Calculated properties

Compound & Symmetry & Functional & Result & measured \\
\hline
Ba$_{3}$P$_{2}$O$_{2}$S$_{6}$ & #164 & r2SCAN+rVV10 & ab-plane hole mass 0.54 m_0; hole mass parallel to the c-axis 18 m_0 & - \\
Ce3Ni13B2 & P6/mmm & DFT-r2SCAN & ħω_p 2.39 eV; v$_{F}$,rms 1.84 ×10⁵ m/s; interconnect figure of merit ρλ 17.8 ×10⁻¹⁶ Ω m²; lowest Drude plasma frequency 1.95 eV; largest principal plasma frequency 3.09 eV; electrical resistivity times electron mean free path (ρ·λ) for transport along the best axis 11.2 ×10⁻¹⁶ Ω m² & - \\
ZnGa$_{2}$O$_{4}$ (zinc gallium oxide) & #74 & DFT-r2SCAN & lowest optical-branch frequency at the BZ center (negative for an imaginary mode) 103.4 1/cm; directionally averaged lattice thermal conductivity κ$_{L}$ at room temperature 19.73 W m-1 K-1; κ$_{l}$,avg (300 K, no isotope scattering) 20.10 W m-1 K-1 & ZnGa2O4 (Fd-3m): thermal conductivity 22.1 W/(m K) (single crystal, 295 K, laser flash diffusivity) \\
Ca$_{2}$SiS$_{4}$ (calcium thiosilicate) & #4 & r2SCAN shifted to the HSE06 gap & RI (long-wavelength limit) 2.18; high-frequency dielectric constant 4.74; refractive index at 589 nm 2.25; optical anisotropy Δn in the long-wavelength limit 0.031; refractive-index anisotropy at 589 nm 0.035; Abbe coefficient 22 & - \\